According to DFT (r2SCAN), Ti2AlN (R-3m) has a cell volume per atom of 13.2 Å³ per atom.
At the DFT (r2SCAN) level, ZrCoNiSi2 (I-4m2) (+1% uniaxial strain along [001]) shows a cell volume per atom of 13.6 Å³ per atom.
At the DFT (r2SCAN) level, ordered Sr0.5Ca0.5Sn3 (P-6m2, no. 187) shows a cell volume per atom of 28.5 Å³ per atom.
According to MS-B86bl, IrSi (Pmmn, no. 59) has a cell volume per atom of 13.4 Å³ per atom. When IrSi (Pnma) is measured, the volume is 13.99 Å³/atom (diffraction).
At the DFT (LDA) level, ordered Mg0.25Hg0.75S (R3m, no. 160) shows a cell volume per atom of 24.1 Å³ per atom.
At the DFT (r2SCAN) level, Mg5Pd10Si16 (F-43m, no. 216) shows a cell volume per atom of 16.1 Å³ per atom. Experimentally, Mg5Pd10Si16 (F-43m) has a volume of 16.09 Å³/atom (diffraction).
At the hybrid DFT (HSE06) level, Pb2ZrO2Se2 (I4/mmm, no. 139) (+3% [110] uniaxial strain) shows a cell volume per atom of 20.7 Å³ per atom.
At the DFT (r2SCAN) level, Cr3Zn (Pm-3n, no. 223) shows a cell volume per atom of 14.1 Å³ per atom.
According to DFT (r2SCAN), Pt3BiSbSe2 (C2/m, no. 12) has a cell volume per atom of 22.1 Å³ per atom.
At the MACE-MPA-0 (machine-learned potential) level, CrFe2Ru (I-4m2, no. 119) shows a cell volume per atom of 11.9 Å³ per atom.
At the r²SCAN+rVV10 level, K4AsBr (I4_1/amd, no. 141) shows a cell volume per atom of 39.8 Å³ per atom.
According to r²SCAN+U, Mn2MoO6 (P-1, no. 2) has a cell volume per atom of 10.9 Å³ per atom.
According to hybrid DFT (HSE06), ordered Ga0.5Al0.5Sb (P3m1, no. 156) (+2% [0001] uniaxial strain) has a cell volume per atom of 29.5 Å³ per atom.
According to r²SCAN-L, Pb2CdSe2Te (P-3m1, no. 164) has a cell volume per atom of 29.1 Å³ per atom.
At the r²SCAN+rVV10 level, HfCuBi (I4/mmm, no. 139) shows a cell volume per atom of 22.2 Å³ per atom.
According to r²SCANh, Ba3WO6 (P2_1/c, no. 14) has a cell volume per atom of 16.9 Å³ per atom.